Compound & Space group & System & Functional & Remark & Result & observed \\
\hline
calcium sulfhydrate (Ca(SH)2) & P-3m1 & - & r²SCAN+rVV10 & - & energy above hull 51 meV/atom; cohesive energy 3.66 eV/atom; density 1.86 g/cm³ & - \\
Ge7 Si1 & P-4m2 & under uniaxial strain of -1% in the [110] direction & PET-OMAD-S (machine-learned potential) & - & lowest optical phonon at the zone centre (negative if imaginary) 67.11 cm⁻¹ & - \\
Ba4B2ON4 & Cmce & - & r²SCAN & - & electronic permittivity 4.24; ionic permittivity 13.2; refractive index 2.06; birefringence 0.050; reflectance below the gap 0.120; electronic polarisability 26.2 Å³ per formula unit & - \\
In1 P2 S6 Tl1 & P-1 & - & r²SCAN+rVV10 & - & nearest neighbours (P–S) 1.97 Å; nearest neighbours (In–S) 2.58 Å; nearest neighbours (Tl–S) 3.14 Å & - \\
Cr1 Li12 O24 Si4 Zn7 & Pm & - & r²SCAN & - & bulk modulus 90 GPa & - \\
HgSe2·2NH3 & P-1 & - & r²SCAN+rVV10 & - & calculated least direct gap 1.34 eV; calculated band gap with spin-orbit coupling 1.21 eV & - \\
Nb1 Ta3 & P42/mmc & - & HSEsol+SOC & - & volume 18 Å³ per atom & - \\
Al2HfO5 glass & - & Nb on the Hf site (NbHf) & HSE & this method missed its lab check; a learned potential made the glass & standard deviation over sites of the vertical level above valence band (charge +1 to 0) 0.27 eV; standard deviation over sites of the vertical level above valence band (charge 0 to +1) 0.43 eV; standard deviation over sites of the vertical level above valence band (charge -1 to 0) 0.20 eV & - \\
La2SnTe & R-3m & - & r²SCAN+rVV10 & - & interband ε2 (0.5 eV) 19; interband ε2 (0.75 eV) 17; interband ε2 (1 eV) 15; interband ε2 (1.25 eV) 13; interband ε2 (1.5 eV) 12; interband ε2 (2 eV) 11 & - \\
Fe1 La1 Ni1 P2 & I-4m2 & - & r²SCAN & - & net magnetic moment 0.0 μB per atom & - \\
Am3 I8 Pb1 & P3m1 & - & r²SCAN+rVV10 shifted to the HSE06 gap & - & refractive index at long wavelengths 2.28; electronic permittivity 5.18; refractive index at 589 nm 2.31; birefringence at long wavelengths 0.196; birefringence at 589 nm 0.041; onset of direct absorption at 1 per μm 1.74 eV & - \\
CdInPS & R3m & - & phonons at Γ and the response to a field (r²SCAN+rVV10) & - & static permittivity, as AMSET was given it 10.7; polar phonon's effective energy 38 meV & - \\
O6 Pd2 Se1 Te1 & Cm & under uniaxial strain of +2% in the [010] direction & rVV10 & - & calculated smallest direct gap 0.953 eV & - \\
spinel AgIn5S8 & - & Mg on the In site (MgIn), direct coordinates 0.25 0.25 0.25, Wyckoff symbol 4c & r²SCAN with HSE06 band edges & further charges may be stable & transition level above valence band (+1/-1) 0.18 eV; transition level below conduction band (+1/-1) 0.76 eV & - \\
Ca8 Sb6 Sr1 & R-3 & - & r²SCAN+rVV10 & - & energy above hull 25 meV/atom; cohesive energy 3.63 eV/atom; density 3.67 g/cm³; formation energy with spin-orbit coupling -1.201 eV/atom & - \\
hatchite (TlAgPbAs2S5) & - & - & r²SCAN+rVV10 & - & mean Bader basin volume (Tl) 29.8 Å³; mean Bader basin volume (Ag) 20.5 Å³; mean Bader basin volume (Pb) 23.3 Å³; mean Bader basin volume (As) 19.0 Å³; mean Bader basin volume (S) 25.3 Å³ & - \\
Ca8MgAg2 & Immm & - & r²SCAN & - & volume 36 Å³ per atom & - \\
Cu2GeSe3 & Cc & - & HSE & - & calculated smallest direct gap 0.480 eV & band gap = 0.81 eV (300 K, optical absorption edge) \\
Mg1 Se5 Zn4 & I-4m2 & ε_biax = -4.5% in the (001) plane & r²SCAN+D4 & - & static dielectric constant 9 & - \\
WMoNi2 & P4/mmm & on the lattice of WMoRu2 & HSE & - & density of states within about 0.2 eV of the Fermi level 0.619 states/eV per atom; mean Fermi velocity 5.638 10⁵ m/s & - \\
C12H10Cl2CsN2O4 & P-1 & - & r²SCAN with spin–orbit coupling & - & valence spin splitting 0.00 meV; valence spin splitting coefficient α 0.00 eV Å; conduction spin splitting 0.00 meV; conduction spin splitting coefficient α 0.00 eV Å & - \\
cubic rubidium trifluorocadmate & - & (100)-oriented surface, terminated by RbF over CdF2, from the bulk band edges & HSE & - & surface ionization energy 7.1 eV & - \\
Sr2MnSn2O8 & C2/m & - & r²SCAN+U & - & mean Bader charge (Sr) 1.65 e; mean Bader charge (Mn) 2.02 e; mean Bader charge (Sn) 2.50 e; mean Bader charge (O) -1.29 e & - \\
Cs2 La1 Se4 Y1 & P2/m & - & r²SCAN+rVV10 & - & nearest neighbours (Y–Se) 2.90 Å; nearest neighbours (La–Se) 3.01 Å; nearest neighbours (Cs–Se) 3.55 Å & - \\
Cu1 O6 W1 Zn2 & P21/c & - & r²SCAN+U & - & energy above hull 95 meV/atom; density 7.45 g/cm³ & - \\
La3 Rh1 S7 Zn1 & P63 & (11-21)-oriented surface & r²SCAN & - & surface energy 0.7 J/m² & - \\
Cu7 Mg1 O20 Y8 & P1 & - & r²SCAN & - & mean electron effective mass 36.00 electron masses & - \\
La2 Rb3 Te6 U1 & C2/m & - & HSE & - & calculated least direct gap 1.46 eV & - \\
Hg2 S1 Se3 Te2 & Cm & ε_biax = +1.5% in the (001) plane & rVV10 & - & lowest optical phonon at the zone centre (negative if imaginary) -48.34 cm⁻¹ & - \\
BaCr10O15 & Cmce & - & r²SCAN+U & - & net magnetic moment 0.0 μB per atom & - \\
Al3NO3 glass & - & Al vacancy (VAl) & HSE & this method failed its lab check in oxides; a learned potential made the glass & standard deviation over sites of the transition level above valence band (-1/-2) 0.82 eV; standard deviation over sites of the transition level above valence band (-2/-3) 0.30 eV; standard deviation over sites of the transition level above valence band (-1/-3) 0.54 eV & - \\
C16H15NO3S2 & P-1 & - & HSE & - & calculated least direct gap 3.35 eV; calculated band gap with spin-orbit coupling 3.35 eV & - \\